Poisson's ratio, by material and method

O3-LiCoO2: calculated: r²SCAN+D4 0.24; HSE06 0.243; r²SCAN+rVV10 0.24; LDA 0.263; r2SCAN 0.242 | measured: 0.24 (pulse-echo ultrasound)
tetragonal TiBe12: calculated: LDA 0.107; r2SCAN 0.093; rVV10 0.107; HSE06 0.089; PBE 0.108 | measured: 0.099 (D2b)
Ca3Al2Si3O12 (Ia-3d): calculated: r2SCAN 0.238; PBE 0.238; r²SCAN+D4 0.238; PBEsol 0.242; PBE0 0.237 | measured: 0.24 (grossular, isotropic mean value for mineral); 0.237 (grossular garnet, 300 K, isotropic average from elastic moduli)
alpha-Zr (P63/mmc): calculated: PBE0 0.263; LDA 0.373; PBE 0.339; HSE06 0.274; PBEsol 0.355 | measured: 0.34 (298 K); 0.33 (hcp, polycrystal, 97.6% purity, textured); 0.35 (298 K, grade 702, commercial purity)
AlB2-type ZrB2 (P6/mmm): calculated: r2SCAN 0.13; PBEsol 0.134; rev-vdW-DF2 0.137; LDA 0.136; PBE 0.133 | measured: 0.144 (298 K); 0.11 (polycrystal); 0.15 (hexagonal); 0.14 (298 K)
BaSO4 (Pnma): calculated: SCAN 0.321; HSE06 0.367; PBE 0.402; PBEsol 0.384; PBE0 0.363 | measured: 0.31 (barite, isotropic polycrystalline average); 0.32 (barite, isotropic polycrystal average); 0.33 (barite, isotropic polycrystalline average); 0.318 (295 K, Voigt-Reuss-Hill average of measured elastic constants)
β-FeB (Pnma): calculated: AM05 0.304; PBE0 0.184; PBEsol 0.3; LDA 0.321; r2SCAN 0.217 | measured: 0.15
Cu2O (Pn-3m): calculated: LDA 0.486; r2SCAN 0.472; r²SCAN+D3(BJ) 0.487; PBE 0.464; optB88-vdW 0.483 | measured: 0.455 (Cu2O type, Hill average from single-crystal elastic constants, ultrasonic pulse)
fayalite (Fe2SiO4): calculated: PBE+U 0.377; PBE0 0.351; r2SCAN 0.348; HSE06 0.352; LDA 0.335 | measured: 0.336 (300 K, isotropic aggregate average, from elastic constants); 0.332 (295 K, Voigt-Reuss-Hill average of measured elastic constants)
EuAgSb (P63/mmc): calculated: r²SCAN+rVV10 0.24 | measured: 0.24 (polycrystal, from ultrasonic longitudinal and shear sound speeds)
Ni2SiO4 (Pnma): calculated: r²SCAN+U 0.29 | measured: 0.29 (olivine, single crystal, 298 K, Hill average of single-crystal constants, Brillouin scattering)
barium hexaferrite (BaFe12O19): calculated: r²SCAN+U 0.31 | measured: 0.28 (ceramic, 296 K, sintered magnet); 0.3 (magnetoplumbite, single crystal, 293 K)
bunsenite (NiO): calculated: PBEsol 0.347; HSE06 0.283; r2SCAN 0.299; PBE 0.33; PBE0 0.284 | measured: 0.28 (single crystal, 298 K)
PbTe (Fm-3m): calculated: LDA 0.249; PET-MAD-S 1.6 (machine-learned potential) 0.278; r²SCAN+rVV10 0.245; PBEsol 0.254 | measured: 0.28 (300 K, from measured sound speeds, ultrasonic pulse-echo)
NaClO3 (P213): calculated: PBE0 0.265; PBEsol 0.273; PBE 0.27; r2SCAN 0.28; HSE06 0.266 | measured: 0.277 (cubic, 298 K, Hill average of single-crystal constants, resonance)
α-Tb: calculated: r2SCAN 0.23; AM05 0.244; PBE 0.246; BEEF-vdW 0.256; PBEsol 0.254 | measured: 0.261; 0.255 (alpha, hcp)